Calculated properties

Compound & Space group & System & Method & Remark & Result & measured \\
\hline
cubic PdBaH3 & Pm-3m, cubic & temperature: 300 & PET-OMAD, anharmonic (SCPH), at 300 K, on a structure that the potential relaxed and DFT didn't & - & volume at 300 K by SCPH in a learned potential 12.53 Å³ per atom & - \\
Ag5Fe3O8 & R-3m & - & r2SCAN+U & - & largest atomic moment 4.00 μB; magnetisation 0.00 T; lead of parallel spins over the best other order -11 meV per magnetic atom & - \\
BaVO2(PO4) & C2 & - & r²SCAN & - & magnetic moment 0.00 μB per atom & - \\
monoclinic NiSi2P3 & Cm, monoclinic & - & r²SCAN & - & volume 17.1 Å³ per atom & - \\
orthorhombic RhEu2LiN2 & Pmmm, orthorhombic & - & r2SCAN+U & - & energy of the trivalent state above the divalent one 0.15 eV per ion; shrinkage in volume from the divalent to the trivalent state 8.9 % & - \\
CsF & F-43m & - & r²SCAN & - & density 3.55 g/cm³; cohesive energy 3.54 eV/atom & CsF (Fm-3m): cohesive energy = 164.5 kcal/mol, or 3.567 eV per atom; CsF (NaCl structure, Fm-3m): density = 4.627 g/cm³ \\
MgBrCl & P-3m1 & - & r2SCAN+rVV10 & - & exfoliation energy 11.4 meV/Å² & - \\
trigonal Sn4Pb2K3H3 & P31m, trigonal & - & r²SCAN & - & electronic permittivity by r2SCAN 12.46 & - \\
tetragonal Ni2NdAs2 & I4/mmm, tetragonal & - & r²SCAN & - & formation energy -0.87 eV per atom & - \\
hexagonal Ga3Nb2Hf3H & P63/mcm, hexagonal & - & a learned potential, quasi-harmonic to first order, on a structure that the potential relaxed and DFT didn't & - & thermal expansion along c at 300 K by a learned potential 11.1 10⁻⁶/K & - \\
NbRh & P63/mmc & - & r²SCAN & - & calculated band gap 0.00 eV & NbRh (L1_0, P4/mmm): band gap = 0 eV (a metal, no gap) \\
hexagonal RaMnCO3F2 & P63/m, hexagonal & - & r²SCAN & - & density 5.81 g/cm³; energy above competing phases -16 meV/atom; cohesive energy 5.46 eV/atom & - \\
orthorhombic PdLi2H3 & Immm, orthorhombic & - & r²SCAN & - & formation energy -0.40 eV per atom & - \\
tetragonal ZnMgO2 & P4/mmm, tetragonal & ε_biax = +2.4% in the (001) plane & rigid-ion Morse (force field) & - & energy relative to the unstrained cell 9.950 meV/atom; mean in-plane stress, positive in tension 6.695 GPa & - \\
KCa(OH)3 & R3c & - & r2SCAN+rVV10 & - & formation energy -1.80 eV per atom & - \\
cubic Sn19Ga4Rb4 & P-43n, cubic & - & r2SCAN+rVV10 & - & magnetic moment 0.00 μB per atom & - \\
tetragonal OsMnThGe2 & I-4m2, tetragonal & - & r²SCAN & - & density 11.29 g/cm³; energy above competing phases 2 meV/atom; cohesive energy 5.56 eV/atom; states at Fermi level 0.33 per eV per atom & - \\
cubic AgK3Cl4 & Pm-3m, cubic & - & GGA-PBE & - & electron effective mass 0.39 electron masses & - \\
cubic AlAg2Mg & Fm-3m, cubic & (110) facet, 4.6 Å slab & GGA-PBE & - & mean distance to the nearest neighbour 2.794 Å; distance between the film's outermost nuclei 2.572 Å; shortest distance between two atoms 2.761 Å & - \\
Al & - & under uniaxial strain of +1% in the [110] direction & r²SCAN & - & volume 16.0 Å³ per atom & unstrained Al (Fm-3m): volume = 16.60 Å³/atom (diffraction) \\
trigonal Tl2S & P-3m1, trigonal & - & HSE & - & calculated band gap 0.00 eV & Tl2S (R-3): band gap = 1.0 eV (approximate) \\
tetragonal GaInN2 & P-4m2, tetragonal & - & GGA-PBEsol & without LO-TO splitting & highest zone-center phonon 611 cm⁻¹ & - \\
stage-2 LiC12 & - & sheet, layer count 1 & LDA & - & cleavage energy 0.21 J/m² & - \\
tetragonal RhVLi2As2 & P-4m2, tetragonal & double counting: fixed, kelvin: 600 & PBEsol+DMFT at 600 K with a fixed double counting, paramagnetic & - & paramagnet's gap by DMFT 0.0 eV; mass enhancement by DMFT 1.7; electronic heat capacity coefficient γ by DMFT, per formula unit 23.5 mJ/(mol K²); paramagnet's largest lasting local moment along one axis by DMFT 0.9 μB; largest instantaneous local moment along one axis by DMFT 2.03 μB & - \\
hexagonal NbO2 & P63/mmc, hexagonal & - & r²SCAN & the magnetic order is undecided & largest atomic moment 0.29 μB; magnetisation 0.00 T; size of the spin polarisation at Fermi level 0.0 %; lead of parallel spins over the best other order -2.3 meV per magnetic atom & - \\
orthorhombic Li3SbS4 & Pmn21, orthorhombic & - & GGA-PBE & - & magnetic moment 0.00 μB per atom & - \\
monoclinic SnLi2Se3 & Cc, monoclinic & - & r2SCAN+rVV10 & - & largest coupling of a longitudinal thickness vibration 0.8 %; largest longitudinal piezoelectric strain coefficient 6.0 pC/N; largest longitudinal piezoelectric stress coefficient 0.19 C/m²; largest transverse coefficient e31,f of a clamped film 0.22 C/m²; largest longitudinal piezoelectric voltage coefficient 93.3 mV m/N; largest harvesting figure e31,f²/ε 0.8 GPa & - \\
monoclinic CrNaCl3 & Cc, monoclinic & - & r2SCAN+U & - & density 2.64 g/cm³; energy above competing phases 30 meV/atom & - \\
InGe2SCl & P3m1 & - & vdW-DF3-opt2 & - & density 4.15 g/cm³; energy above competing phases 91 meV/atom & - \\
Cs2SrI4 & I4/mmm & - & r2SCAN+rVV10 & - & magnetic moment 0.00 μB per atom & - \\
cubic Ag4O & P-43m, cubic & - & r²SCAN & - & magnetic moment 0.00 μB per atom & - \\
rhombohedral Ga2NaH7 & R-3, rhombohedral & - & r²SCAN & - & bulk modulus 7 GPa & - \\